Calculations on orthorhombic KNbO3 (potassium niobate) (Amm2, #38) with GGA-PBEsol (remark: without LO-TO splitting) yield a highest optical phonon frequency at Γ of 574 cm^-1. In the lab, it shows a highest zone-centre phonon of 602 cm⁻¹ (orthorhombic perovskite, ceramic, 300 K, Raman scattering).

With r2SCAN+rVV10, we obtain for hexagonal AcBiBr6 (P-6, #174) (remark: without LO-TO splitting) a highest optical phonon frequency at Γ of 158 cm^-1.

With GGA-PBE, we obtain for wurtzite magnesium telluride (under uniaxial strain of +2.4% in the [0001] direction, other dimensions fixed) (remark: without LO-TO splitting) a highest optical phonon frequency at Γ of 247 cm^-1.

Calculations on zircon-type LuPO4 (I41/amd) (at 12 GPa) with GGA-PBEsol (remark: without LO-TO splitting) yield a highest optical phonon frequency at Γ of 1104 cm^-1. Measurements on LuPO4 (I41/amd) at ambient pressure find a highest zone-centre phonon of 1067 cm⁻¹ (295 K, micro-Raman).

Calculations on rock salt zirconium nitride (Fm-3m, #225) with r²SCAN (remark: without LO-TO splitting) yield a highest optical phonon frequency at Γ of 488 cm^-1.

Calculations on GaAlSb2 (P-4m2) with GGA-PBEsol (remark: without LO-TO splitting) yield a highest optical phonon frequency at Γ of 325 cm^-1.

With GGA-PBEsol, we obtain for trigonal TaNbC2 (P-3m1, #164) (remark: without LO-TO splitting) a highest optical phonon frequency at Γ of 622 cm^-1.

Calculations on antifluorite lithium sulfide (Fm-3m, #225) (biaxial ε∥ = -1.5%, (110) plane) with PET-MAD-S 1.6 (machine-learned potential) (remark: without LO-TO splitting) yield a highest optical phonon frequency at Γ of 392 cm^-1. Experimentally, unstrained Li2S (Fm-3m) has a highest zone-centre phonon of 373 cm⁻¹ (powder, Raman spectroscopy).

With PET-OMAD-S (machine-learned potential), we obtain for L12 LuPt3 (Pm-3m) (remark: without LO-TO splitting) a highest optical phonon frequency at Γ of 146 cm^-1.

Calculations on β-Li3N (P63/mmc) with GGA-PBEsol (remark: without LO-TO splitting) yield a highest optical phonon frequency at Γ of 616 cm^-1.

Calculations on rock-salt LiBr (Fm-3m) with GGA-PBEsol (remark: without LO-TO splitting) yield a highest optical phonon frequency at Γ of 181 cm^-1. As measured, LiBr (Fm-3m) has a highest zone-centre phonon of 170 cm⁻¹ (film, far-infrared transmission).

Calculations on trigonal InBP2 (P3m1, #156) with PET-OMAD-S (machine-learned potential) (remark: without LO-TO splitting) yield a highest optical phonon frequency at Γ of 692 cm^-1.

Calculations on delafossite copper scandium oxide (R-3m, #166) with GGA-PBEsol (remark: without LO-TO splitting) yield a highest optical phonon frequency at Γ of 697 cm^-1.

With GGA-PBEsol, we obtain for cubic RuPtAgGa (F-43m, #216) (remark: without LO-TO splitting) a highest optical phonon frequency at Γ of 215 cm^-1.

Calculations on orthorhombic Si2As2O (Cmc21, #36) with GGA-PBEsol (remark: without LO-TO splitting) yield a highest optical phonon frequency at Γ of 854 cm^-1.

With GFN1-xTB (tight binding), we obtain for anatase (titanium dioxide) (at 1.5 GPa) (remark: without LO-TO splitting) a highest optical phonon frequency at Γ of 544 cm^-1. Measurements on TiO2 (anatase, I41/amd) at ambient pressure find a highest zone-centre phonon of 639 cm⁻¹ (powder, Raman).